The N(O) defect in LaZrSbO6 (P312, no. 149) (5.56% N) was studied in DFT-HSE06, where its computed widest gap in the density of states around EF equals 2.695 eV, its computed E_gap (HOMO-LUMO) equals 2.695 eV, its net magnetic moment of the simulation cell (spin only) equals 1 Bohr magnetons and its largest local magnetic moment (spin contribution) equals 0.723 Bohr magnetons.
The As(S) defect (site 3 of 3) in Pb2SSe (Cm, no. 8) (16.7% As) was studied in r2SCAN+rVV10 (remark: doubtful: the k-mesh, or the interpolation on it, may be too coarse), where its computed widest gap in the density of states around EF equals 0.352 eV. In the lab, undoped PbS0.5Se0.5 (alloy, Fm-3m) shows a band gap of 0.33 eV (300 K).
The C(N) defect (4-fold site) in Li4Ca3Si2N6 (C2/m, no. 12) (1 in 12) was studied in HISS (remark: doubtful), where its computed widest gap in the density of states around EF equals 2.053 eV.
Within DFT-PBEsol, the O(F) defect in HgGeF6 (R-3, no. 148) (1 in 24) (remark: doubtful) is found to have a computed widest gap in the density of states around EF of 1.659 eV.
The neutral V(I) defect in Cs2ZrBr5I (I4mm, no. 107) (36-atom cell) was studied in r2SCAN+rVV10, where its computed widest gap in the density of states around EF equals 2.695 eV and its computed E_gap (HOMO-LUMO) equals 0.018 eV.
Within DFT-HSE06, the neutral Si(Ge) defect (site 3 of 4) in Ge5Si3 (Amm2, no. 38) (48-atom cell) is found to have a computed widest gap in the density of states around EF of 0.865 eV and a computed E_gap (HOMO-LUMO) of 0.865 eV.
Ga8PAs7 (I-42m) was studied in DFT-HSE06, where its computed widest gap in the density of states around EF equals 1.452 eV and its computed E_gap (HOMO-LUMO) equals 1.452 eV.
Within EV93, the Sb(Ta) defect in Ta2O5 (tantalum pentoxide) (Pmmn, no. 59) (12.5% Sb) is found to have a computed widest gap in the density of states around EF of 2.612 eV and a computed E_gap (HOMO-LUMO) of 2.612 eV. Experiment gives undoped Ta2O5 (phase not stated) a band gap of 4.0 eV (approximate).
The neutral Mn(i) defect in rubidium magnesium manganese fluoride Rb2MgMnF6 (P4/mmm, no. 123) (30-atom cell) was studied in r2SCAN+rVV10 (remark: not the ground state), where its computed widest gap in the density of states around EF equals 0.976 eV and its computed E_gap (HOMO-LUMO) equals 0.686 eV.
Within evGW@r2SCAN, a neutral Br-on-Cl antisite in Cs4Cl3Br (Pm-3m) (32-atom cell) is found to have a computed widest gap in the density of states around EF of 7.700 eV and a computed E_gap (HOMO-LUMO) of 7.700 eV.
The Pt(Mg) defect in zincblende magnesium selenide (F-43m, no. 216) (1 in 27) was studied in DD-r2SCANH (remark: doubtful), where its computed widest gap in the density of states around EF equals 1.759 eV and its computed E_gap (HOMO-LUMO) equals 1.759 eV. In the lab, undoped MgSe (zinc blende, F-43m) shows a band gap of 4.05 eV (300 K).
A neutral In vacancy in HInO2 (P213) (64-atom cell) was studied in PBE0, where its computed widest gap in the density of states around EF equals 3.600 eV, its computed E_gap (HOMO-LUMO) equals 3.600 eV, its net magnetic moment of the simulation cell (spin only) equals 3 Bohr magnetons and its largest local magnetic moment (spin contribution) equals 0.817 Bohr magnetons. Experimentally, undoped HInO2 (phase not stated) has a band gap of 3.7 eV.
KLaGeS4 (P21, no. 4) was studied in PBEsol0, where its computed widest gap in the density of states around EF equals 4.147 eV and its computed E_gap (HOMO-LUMO) equals 4.147 eV. Measurements on it find a band gap of 3.4 eV (monoclinic).
The Ga(Hg) defect in cadmium mercury zinc sulfide Cd2Hg2ZnS5 (F222, no. 22) (1 in 6) was studied in r2SCAN+D3(BJ), where its computed widest gap in the density of states around EF equals 0.969 eV and its computed E_gap (HOMO-LUMO) equals 0.000 eV.
Within DD-r2SCANH, the neutral S(Se) defect in Zn4S2SeTe (I-4, no. 82) (32-atom cell) is found to have a computed widest gap in the density of states around EF of 2.958 eV and a computed E_gap (HOMO-LUMO) of 2.958 eV.
Within DFT-HSE06, the Ga(Si) defect (site 4 of 7) in SnGe2Si7 (Imm2, no. 44) (1 in 35) is found to have a computed widest gap in the density of states around EF of 0.592 eV and a computed E_gap (HOMO-LUMO) of 0.000 eV.